Computed values

r2SCAN gives AlPd2La (space group R-3m) a bulk modulus K of 90 GPa.

r2SCAN gives Gd2Si2O7 (space group P21/c) a bulk modulus K of 138 GPa.

r²SCAN+rVV10 predicts that Tb6Br7 (space group C2/m) has a bulk modulus K of 31 GPa.

r²SCAN+rVV10 predicts that ordered Rb0.5K0.5FeS2 (space group C2) has a bulk modulus K of 23 GPa.

PBEsol predicts that CuSnCl3 (space group Pm) has a bulk modulus K of 14 GPa.

r2SCAN predicts that AlCrV (space group I4mm) has a bulk modulus K of 120 GPa.

r2SCAN gives Al12GaY4 (space group Im-3m) a bulk modulus K of 74 GPa.

PBEsol gives PtHfBa2O6 (space group Fm-3m) a bulk modulus K of 179 GPa.

r2SCAN predicts that CoMg4 (space group Ibam) has a bulk modulus K of 47 GPa.

r2SCAN gives Rh2TaHf3 (space group P4/mmm) a bulk modulus K of 176 GPa.

r2SCAN gives Be2SiO4 (space group R-3) a bulk modulus K of 191 GPa. As measured, it has a bulk modulus of 212.8 GPa (isotropic average of measured elastic constants).

PET-OMat-S (machine-learned potential) gives Al2NiIr2MnNb2 (space group P-4m2) a bulk modulus K of 205 GPa.

optB88-vdW gives o-Fe7C3 (space group Pnma) a bulk modulus K of 242 GPa. In the lab, Fe7C3 (hexagonal, ferromagnetic, P63mc) shows a bulk modulus of 186 GPa (300 K, powder XRD in diamond-anvil cell).

r2SCAN predicts that Al2PtIrMn2Ti2 (space group P-4m2) has a bulk modulus K of 179 GPa.

r²SCAN+rVV10 predicts that C14H12O8S4 (space group P-1) has a bulk modulus K of 14 GPa.

r2SCAN gives NiTe2 (space group Pa-3) a bulk modulus K of 82 GPa. In the lab, NiTe2 (P-3m1) shows a bulk modulus of 53.3 GPa (synchrotron powder XRD at room temperature).

PBEsol predicts that CrNiSb2 (space group P63/mmc) (in the NiWSb2 lattice) has a bulk modulus K of 69 GPa.

r2SCAN predicts that BiSc2O (space group P4/nmm) has a bulk modulus K of 94 GPa.

r2SCAN gives Pt2Y7S2 (space group Imm2) a bulk modulus K of 67 GPa.

r2SCAN predicts that Mn5C2 (space group C2/c) has a bulk modulus K of 139 GPa.

PET-OMAD-S (machine-learned potential) gives Al3P2As (space group C222) a bulk modulus K of 78 GPa.

PBEsol gives Ca2TeF2 (space group P-3m1) a bulk modulus K of 53 GPa.

r2SCAN gives Mo5VNb4 (space group P4/mmm) a bulk modulus K of 228 GPa.

r2SCAN predicts that Li7NbO6 (space group R3) has a bulk modulus K of 102 GPa.

MACE-MPA-0 (machine-learned potential) predicts that Ru3CuAl4 (space group P2/m) has a bulk modulus K of 156 GPa.

HSE06 predicts that ordered In0.25Ga0.5Al0.25Sb (space group P-42m) (remark: doubtful: the result may have an error that comes from the set-up or the analysis) has a bulk modulus K of 53 GPa.

r2SCAN predicts that Mo2N3 (space group P63/mcm) has a bulk modulus K of 318 GPa.

r²SCAN+rVV10 predicts that ZnTl2I4 (space group P21) has a bulk modulus K of 15 GPa.

r²SCAN+rVV10 gives C3H16N6O2S3 (space group C2/c) a bulk modulus K of 18 GPa.

r2SCAN predicts that β-LiNaSO4 has a bulk modulus K of 45 GPa.

r2SCAN predicts that wurtzstannite MnCu2GeS4 has a bulk modulus K of 77 GPa.

HSE06 gives SrGeBr6 (space group Fm-3m) a bulk modulus K of 19 GPa.